Calculated properties

At the r2SCAN+rVV10, averaged at 300 K level, tetragonal Hg₂GeSe₄ [I4̄] shows a mean hole mass of 0.67 mₑ.

At the DFT (r2SCAN) level, rutile-type RuO₂ shows a density of states within about 0.2 eV of the Fermi level of 0.485 states/eV per atom, a Drude plasma energy (mean over directions) of 3.453 eV, a Drude plasma energy (in the basal plane) of 3.513 eV, a Drude plasma energy (along c) of 3.329 eV, a resistivity times mean free path, ρλ (mean over directions) of 13.83 10⁻¹⁶ Ω m² and a resistivity times mean free path, ρλ (in the basal plane) of 13.41 10⁻¹⁶ Ω m². In experiments on it, the plasma energy is 5.22 eV (Drude term of Drude-Lorentz fit, bulk) and the plasma energy is 3.16 eV (in the basal plane, for light polarised along a, at 10 K and at room temperature, from optical reflectivity, on a single crystal).